Calculations on SnNiNb in F-43m, No. 216 (P = 4.5 GPa) with r2SCAN meta-GGA yield a density of states within about 0.2 eV of the Fermi level of 1.111 states/eV per atom and a mean Fermi velocity of 2.468 10⁵ m/s.
Calculations on a cubic SrTiO3(100)/rhombohedral CdCl2(0001) junction with r²SCAN+rVV10 yield a work of separation of 0.28 J/m², a shortest distance across of 3.19 Å and an interface dipole of -0.44 eV.
Calculations on VCsF5 in C2/c, No. 15 with HSE06 hybrid DFT yield a sizes of the largest moments within atomic spheres (V) of 0.77 μB.
With r2SCAN meta-GGA, we obtain for InCo4As3 in Imm2, No. 44 a net magnetic moment of 0.00 μB/atom.
Calculations on LiMgTe2 in Amm2, No. 38 with DFT (PBEsol) (remark: without LO-TO splitting) yield a highest zone-center phonon frequency of 306 cm-1.
With HSE06+SOC, we obtain for an InAlP (In content 37.5%)/InAlP (In content 56.25%) heterostructure grown on GaAs(001) an electron barrier from the first layer into the second of 0.170 eV, a hole barrier from the first layer into the second of -0.108 eV, a calculated first layer's gap of 2.14 eV and a calculated second layer's gap of 2.20 eV.
With r2SCAN meta-GGA, we obtain for Y8PtSe4S3 in R-3m a shear modulus of 46.9 GPa, a Young's modulus of 118 GPa, a Poisson ratio of 0.25, a density of 5.89 g/cm³, a hydrostatic bulk modulus of 79.9 GPa and a universal anisotropy index of 0.96.
With r²SCAN+rVV10, we obtain for W(BO3)2 in C2/m an energy above hull of 126 meV/atom, a cohesive energy of 6.58 eV/atom, a density of 4.72 g/cm³ and a formation energy with spin-orbit coupling of -2.338 eV/atom.
Calculations on a configurationally random alloy of (Co0.25Rh0.75)2MnAl in Fm-3m, No. 225 with r2SCAN meta-GGA yield a volume of 13.1 Å³/atom.
With r²SCAN+rVV10, we obtain for ZnCa2Sb2 in Ibam, No. 72 (temperature: 300 K) a median free path (heat carriers) of 42 nm, a median speed (heat carriers) of 2.1 km/s and a median lifetime (heat carriers) of 20 ps.
With r2SCAN meta-GGA, we obtain for Ca3Be6B5O16F in P6_3/m, No. 176 an electrons per atom (filled shells, B 2p) of 1.1, a band centre from the valence band top (filled shells, B 2p) of -5.09 eV, an electrons per atom (filled shells, O 2p) of 5.0, a band centre from the valence band top (filled shells, O 2p) of -3.12 eV, an electrons per atom (filled shells, F 2p) of 5.7 and a band centre from the valence band top (filled shells, F 2p) of -3.97 eV.
With r²SCAN+U shifted to the HSE06 gap, we obtain for BaSrCoF6 in P-31c an onset of direct absorption at 1 per μm of 7.58 eV, a calculated onset above band gap of 2.33 eV, an onset of direct absorption at 10 per μm of 8.10 eV, a direct absorption at 589 nm of 0.00 per μm and an efficiency of an ideal solar cell 0.5 μm thick by direct absorption of 0.0 %.
Calculations on PaNd2K2Se6 in C2/m, No. 12 with HSE06 hybrid DFT (remark: 4f levels left out) yield a calculated least direct gap of 2.01 eV.
Calculations on ThK2TeO6 in Fm-3m, No. 225 with r2SCAN meta-GGA yield a formation energy of -2.38 eV/atom.
Calculations on a neutral P monovacancy (next to 2 Al and 2 In) in Al2In2N3P in Pm, No. 6 (supercell of 32 atoms) with DFT (PBEsol) yield a density of states within about 0.4 eV of the Fermi level of 0.120 states/eV per atom.
With ensemble Monte Carlo (on r²SCAN's valleys corrected by HSE06), we obtain for ordered Mg0.5Hg0.25Zn0.25Te in I-4, No. 82 (bands: hse06, direction: fastest, kelvin: 300, field: 100, length: 50) a maximum drift velocity of electrons of 1.19 10⁷ cm/s, a field at which electrons reach 90% of their maximum velocity of 20 kV/cm, a field at the electrons' peak velocity of 28 kV/cm, a fall of the electrons' velocity between the field of its maximum and twice that field of 24 %, a drift velocity of electrons at 100 kV/cm of 0.73 10⁷ cm/s and a mean energy of electrons at 100 kV/cm of 0.456 eV.
With r2SCAN meta-GGA, we obtain for SrCaAu2As2 in P-3m1 (remark: metallic, and in good metals electrons carry most of the heat) a bulk over shear modulus of 1.92, a longitudinal sound speed of 3.77 km/s, a transverse sound speed of 2.09 km/s, a mean sound speed of 2.33 km/s, a Debye temperature of 242 K and a minimum lattice thermal conductivity of 0.54 W/(m K).
Calculations on Pd2B in Pnnm, No. 58 with r2SCAN meta-GGA yield a volume of 12.7 Å³/atom. Experimentally, it has a volume of 12.47 Å³/atom (diffraction).
With r2SCAN meta-GGA, we obtain for HfO2 in Pca21 a nearest neighbours (Hf–O) of 2.03 Å.
Calculations on electrons in the conduction band of Pd3NiZrHf2As4 in Pm, No. 6 with HSE06+SOC yield a Seebeck coefficient at 300 K (doping 1e+18 per cm³) of -3 μV/K, a Seebeck coefficient at 300 K (doping 1e+19 per cm³) of -3 μV/K, a Seebeck coefficient at 300 K (doping 1e+20 per cm³) of -6 μV/K and a Seebeck coefficient at 300 K (doping 1e+21 per cm³) of -17 μV/K.
With r2SCAN meta-GGA, we obtain for InTlF6 in P1, No. 1 a formation energy of -2.36 eV/atom.
Calculations on Y2LuLaO6 in Pm, No. 6 with r²SCAN+rVV10+SOC yield a volume of 13.9 Å³/atom.
Calculations on AgPt2La5 in I4/mcm, No. 140 with r2SCAN meta-GGA yield a hydrostatic bulk modulus of 44.8 GPa.
With r2SCAN meta-GGA, we obtain for HfCrAgS4 in P2/m, No. 10 an electron mass (along b) of 0.27 m_e, an electron mass (at 7° from [101]) of 1.3 m_e and an electron mass (at 10° from [10−1]) of 8.4 m_e.
With r²SCAN shifted to the HSE06 gap, we obtain for Bi2HoO4I in P4/mmm, No. 123 (remark: 4f levels left out) a calculated onset above band gap of 0.54 eV, an onset of direct absorption at 10 per μm of 3.58 eV, a direct absorption at 589 nm of 0.00 per μm and an efficiency of an ideal solar cell 0.5 μm thick by direct absorption of 6.2 %.
With r2SCAN meta-GGA, we obtain for Sn3Au2RhNa3 in P-62m, No. 189 a formation energy of -0.39 eV/atom.
With r2SCAN meta-GGA, we obtain for Ca2Rh5InGe2 in P4/mbm an electrons per atom (filled shells, Rh 4d) of 8.6, a band centre from the Fermi level (filled shells, Rh 4d) of -2.24 eV, an electrons per atom (filled shells, In 5s) of 1.2, a band centre from the Fermi level (filled shells, In 5s) of -6.09 eV, an electrons per atom (filled shells, In 5p) of 2.2 and a band centre from the Fermi level (filled shells, In 5p) of -2.72 eV.
Calculations on HfCaLi2F8 in I-4, No. 82 with HSE06 hybrid DFT yield a calculated band gap of 9.47 eV.
Calculations on PdNi2Li2O6 in C2/m, No. 12 with r²SCAN+U shifted to the HSE06 gap yield a calculated onset above band gap of 0.10 eV, an onset of direct absorption at 10 per μm of 3.41 eV, a direct absorption at 589 nm of 0.00 per μm and an efficiency of an ideal solar cell 0.5 μm thick by direct absorption of 14.3 %.
With HISS, we obtain for ordered Cd0.25Zn0.75Se0.75Te0.25(11-20) surface in P3m1, No. 156 (d_slab = 10.3 Å) a calculated smallest direct gap of 2.507 eV.
With r2SCAN meta-GGA, we obtain for InRh5Ti4 in P4/mmm, No. 123 a unscreened plasma energy of free electrons of 4.02 eV, a least unscreened plasma energy over polarisations of 3.67 eV, a lowest plasmon of 11.66 eV, a sunlight absorbed by an opaque piece of 44 %, a daylight through a 10 nm film of 25 % and a width of hyperbolic range of 0.00 eV.
With r2SCAN meta-GGA, we obtain for CrTiB4 in Immm, No. 71 an elastic constant (C44) of 214 GPa, an elastic constant (C55) of 199 GPa and an elastic constant (C66) of 279 GPa.